First-principles data

Formula  Symmetry  System  Method  Result  measured
hexagonal Zr5AgBi3  P6_3/mcm  -  r²SCAN  resistivity–mean free path product along the worst axis 43.2 ×10⁻¹⁶ Ω m²  -
hexagonal Nb4SiC2P  P-6m2  -  HISS+SOC  calculated band gap 0.00 eV  -
TiCrC2  R-3m  -  r²SCAN  atomic volume 9.4 Å³ per atom  -
tetragonal MnFe2Co  I4/mmm  -  r²SCAN  principal EFG component Vzz at the Co site -2.32 ×10²¹ V/m²; (Vxx − Vyy)/Vzz at the Co site 0.00; magnitude of CQ(Co) 23.6 MHz; highest ν_NQR(Co) 5.05 MHz  -
monoclinic ScAl3N4  Cm  N_i  HSE  (−/3−) thermodynamic transition level above the valence band edge 4.39 eV; (−/3−) thermodynamic transition level below the conduction band edge 0.64 eV  -
tetragonal Hf2Ni2GaBi  I-42d  -  HSE  electron effective mass 0.39 m0  -
hexagonal FeInO3  -  at 600 K  r²SCAN+U  κL along a 9.9 W m⁻¹ K⁻¹; LTC along the b-axis 9.9 W m⁻¹ K⁻¹; lattice thermal conductivity along the c axis 8.6 W m⁻¹ K⁻¹  -
Ta4NbW  C2/m  +1.6% biaxial strain in the (010) plane  MS0  atomic volume 17.4 Å³ per atom  -
orthorhombic Sr2SnS4  Cmmm  -  r²SCAN+rVV10 shifted to the HSE06 gap  calculated offset of the absorption onset above the band gap 0.31 eV; E_onset (direct absorption, α = 10/μm) 3.31 eV; direct absorption coefficient at 589 nm 0.71 per μm; ideal PCE at 0.5 μm absorber thickness (direct transitions only) 18.1 %  -
orthorhombic Ca2PF  Pmmn  -  self-consistent phonons (a learned potential corrected by r²SCAN, on DFT's structure as the potential relaxed it when warm)  minimum T with no imaginary phonon modes (SCPH + r²SCAN-corrected MLIP) 0.0 K; anharmonicity score at 300 K for classical nuclei from SCPH with an r²SCAN-corrected ML potential 0.24; lowest cell-doubling ω_static (SCPH, 300 K, r2SCAN-corrected MLP) 55 cm^-1; static SCPH frequency of the lowest zone-center optical mode at 300 K using an r2SCAN-corrected MLIP 97 cm^-1; SCPH static frequency of the lowest Γ-point optical mode (if polar) at 300 K with an r2SCAN-corrected MLIP 97 cm^-1; lowest static mode wavenumber in the superlattice at 300 K from SCPH using an r2SCAN-corrected machine-learned force field 55 cm^-1  -
tetragonal Ru2HfAl  P4/mmm  -  r²SCAN  optical absorption per unit volume of a small spherical particle in water between 400 and 700 nm 8.9 μm²/μm³; optical absorption per unit volume of a small spherical particle in water between 700 and 1350 nm 9.3 μm²/μm³  -
tetragonal Fe3Pd2Pt2Ni  P4/nmm  2 + 2 superlattice  GGA-PBEsol  B0 218 GPa  -
triclinic C12H23PSe  P-1  -  r²SCAN+rVV10  electron effective mass 2.00 m0  -
PbSn2Po3  Immm  -  r²SCAN+rVV10  real part of the relative permittivity at 633 nm -34; imaginary part of the dielectric constant at a wavelength of 633 nm 41  -
B-type scandium sesquioxide  C2/m  -  r²SCAN  shear modulus μ 85 GPa; Young's modulus (Y) 221 GPa  Sc2O3 (Ia-3): shear modulus = 90.5 GPa (on a polycrystal), Young's modulus = 229 GPa (powder, sonic resonance)
La3Mg7Rh4  C2/m  -  r²SCAN  elastic constant C44 36.8 GPa; elastic constant C55 22.4 GPa; elastic constant C66 23.5 GPa; elastic constant C15 -1.3 GPa; elastic constant C25 1.4 GPa; elastic constant C35 -2.7 GPa  -